Computed values

intermetallic Zr2Ta3Cr in R-3m, No. 166, +2.4% uniaxial strain along [1-100] by r2SCAN → unit-cell parameter a 5.756 Å, lattice parameter c 12.16 Å, density ρ 11.28 g/cm^3, mean nearest-neighbor separation 2.745 Å, minimum first-shell distance around Ta 2.608 Å, longest center-to-vertex distance in the Ta coordination polyhedron 3.260 Å
BaTlSb (barium thallium antimonide) in Cmc2_1, No. 36 by PBEsol → unit-cell parameter a 4.840 Å, cell parameter along the b axis 8.367 Å, lattice parameter c 11.01 Å, density ρ 6.904 g/cm^3, mean nearest-neighbor separation 3.192 Å, average bond length from Tl to its 3 closest atoms 3.098 Å
Se5 Sn5 Te1 in P-1, No. 2 by r2SCAN → unit-cell parameter a 5.957 Å, cell parameter along the b axis 7.192 Å, lattice parameter c 8.528 Å
NaAg2ScCl6 (sodium silver scandium chloride) in R-3, No. 148, +2% uniaxial strain along [1-100] by r2SCAN → unit-cell parameter a 6.933 Å, lattice parameter c 17.60 Å, density ρ 3.422 g/cm^3, mean nearest-neighbor separation 2.551 Å, minimum first-shell distance around Sc 2.497 Å, longest center-to-vertex distance in the Sc coordination polyhedron 2.503 Å
C2 Ge2 Ti1 V3 in P3m1, No. 156, Al-for-Ge substitution (Al_Ge) (6-fold site), 1 in 8 by r2SCAN → unit-cell parameter a 2.996 Å, lattice parameter c 12.45 Å, mean dopant-site bond length (CN = 6) 2.655 Å, relative variation of the volume per atom -0.008 %
In4GaAs3Sb2 in Imm2 by r2SCAN → unit-cell parameter a 3.974 Å, cell parameter along the b axis 5.839 Å, lattice parameter c 20.98 Å, density ρ 6.805 g/cm^3, mean nearest-neighbor separation 2.793 Å
TiNb2Mo in Fm-3m by r2SCAN → unit-cell parameter a 6.473 Å, density ρ 8.073 g/cm^3, mean nearest-neighbor separation 2.803 Å, minimum nearest-neighbour distance 2.803 Å
Ag2 Cd1 S1 Sn1 Te3 in Cm, No. 8, Cm order with 67% unlike pairs by HSE06 → unit-cell parameter a 8.786 Å, cell parameter along the b axis 8.980 Å, lattice parameter c 7.708 Å, density ρ 5.679 g/cm^3, mean nearest-neighbor separation 2.615 Å
beta′-MoO3 by PBEsol → unit-cell parameter a 7.255 Å, cell parameter along the b axis 7.648 Å, lattice parameter c 10.67 Å, density ρ 4.386 g/cm^3, mean nearest-neighbor separation 1.770 Å, β (conventional cell) 132.6 deg; vs lab value: a = 7.425 Å (neutron powder diffraction, on the paper's own axes); MoO3 (rhombic, Pnma): density 4.7 g/cm³
C15 LaIr2 by LDA → unit-cell parameter a 7.590 Å; vs lab value: a = 7.688 Å (C15 Cu2Mg type)
Ba3Sr2CaPd3Ag3 in C2, +1% biaxial strain in the (100) plane by r2SCAN → unit-cell parameter a 10.37 Å, cell parameter along the b axis 11.87 Å, lattice parameter c 6.520 Å, density ρ 5.680 g/cm^3, mean nearest-neighbor separation 3.056 Å, minimum first-shell distance around Ca 3.149 Å
SrCuAgGeSSe3 in P1 by r2SCAN → unit-cell parameter a 6.269 Å, cell parameter along the b axis 6.331 Å, lattice parameter c 6.332 Å, density ρ 5.228 g/cm^3, mean nearest-neighbor separation 2.449 Å